Q: What does DFT-PBEsol give for PbGaAlO4 (space group P4/nbm, no. 125)?
A: The bulk modulus is 75 GPa.

Task: estimate the DFT-r2SCAN result for Pr8B7Cl7 (space group P-1, no. 2).
Answer: bulk modulus 54 GPa

Task: estimate the DFT-r2SCAN result for PtGeAs (space group P2/m, no. 10).
Answer: bulk modulus 133 GPa

Q: What does DFT-r2SCAN give for KScO2 (space group R-3m)?
A: The bulk modulus is 109 GPa.

Q: What does r²SCAN+rVV10 give for Cs4CdTe3 (space group P2_13, no. 198)?
A: The bulk modulus is 15 GPa.

Q: What does DFT-PBEsol give for Sn13C (space group I-4m2, no. 119)?
A: The bulk modulus is 47 GPa.

Task: estimate the DFT-r2SCAN result for Hf2TiPd3 (space group Cmmm, no. 65).
Answer: bulk modulus 148 GPa

Task: estimate the r²SCAN+U result for tavorite LiFe(PO4)(OH).
Answer: bulk modulus 95 GPa

Q: What does DFT-PBEsol give for CaNiGa (space group P4/nmm, no. 129)?
A: The bulk modulus is 53 GPa.

Q: What does DFT-r2SCAN give for rock-salt MnN?
A: The bulk modulus is 204 GPa.
Measurements on MnN (I4/mmm) find a bulk modulus of 173 GPa (powder, X-ray diffraction in a diamond anvil cell).

Task: estimate the r²SCAN+rVV10 result for SrAgBi (space group P6_3/mmc, no. 194).
Answer: bulk modulus 44 GPa

Task: estimate the DFT-r2SCAN result for In5BP3Sb3 (space group P3m1).
Answer: bulk modulus 58 GPa

Q: What does DFT-PBEsol give for ScTiB4 (space group P6/mmm) (1 + 1 superlattice)?
A: The bulk modulus is 230 GPa.

Q: What does r²SCAN+U give for CuCoP2O7 (space group P1)?
A: The bulk modulus is 96 GPa.

Q: What does DFT (LDA) give for CuAl3As2Se2 (space group P-4m2, no. 115)?
A: The bulk modulus is 78 GPa.

Task: estimate the SevenNet-0 (machine-learned potential) result for ScInCO (space group R-3m, no. 166).
Answer: bulk modulus 109 GPa

Q: What does MACE-MPA-0 (machine-learned potential) give for MnPd2Si (space group Cmcm, no. 63) (remark: doubtful: it relaxed to a cell whose proportions differ from the given one's by over 8%)?
A: The bulk modulus is 125 GPa.

Q: What does DFT-r2SCAN give for DyNi10Si2 (space group P4/nmm, no. 129)?
A: The bulk modulus is 187 GPa.

Task: estimate the DFT-r2SCAN result for LiTiPd6 (space group Fm-3m, no. 225).
Answer: bulk modulus 164 GPa

Q: What does DFT-r2SCAN give for Ti4GaSnN2 (space group P-6m2, no. 187)?
A: The bulk modulus is 165 GPa.

Task: estimate the DFT-r2SCAN result for SrPd2Zn3 (space group Cmcm, no. 63).
Answer: bulk modulus 78 GPa

Task: estimate the DFT-r2SCAN result for Ta2MoB2 (space group P4/mbm).
Answer: bulk modulus 294 GPa

Q: What does DFT-r2SCAN give for MnPd4Pt (space group Cmmm)?
A: The bulk modulus is 183 GPa.

Q: What does DFT-PBEsol give for chalcopyrite CuInSe2?
A: The bulk modulus is 63 GPa.
When it is measured, the bulk modulus is 48 GPa (chalcopyrite).

Q: What does DFT-PBEsol give for WTi4C5 (space group I4/m, no. 87)?
A: The bulk modulus is 298 GPa.

Q: What does DFT-r2SCAN give for Sr2NiCu3Si2 (space group P3m1, no. 156)?
A: The bulk modulus is 74 GPa.

Task: estimate the r²SCAN+rVV10 result for Bi2Se (space group P-3m1, no. 164).
Answer: bulk modulus 37 GPa

Task: estimate the r²SCAN+rVV10 result for Ag2BeSiTe4 (space group I-4).
Answer: bulk modulus 53 GPa

Task: estimate the DFT-r2SCAN result for YbRh2Ge2 (space group I4/mmm).
Answer: bulk modulus 127 GPa

Task: estimate the DFT-PBEsol result for BaMgAg2Au (space group Imm2, no. 44).
Answer: bulk modulus 54 GPa

Task: estimate the r²SCAN+rVV10 result for Ba2Pd12Bi7 (space group P-3, no. 147).
Answer: bulk modulus 93 GPa

Task: estimate the DFT-r2SCAN result for Nd2SiO5 (space group P2_1/c, no. 14).
Answer: bulk modulus 114 GPa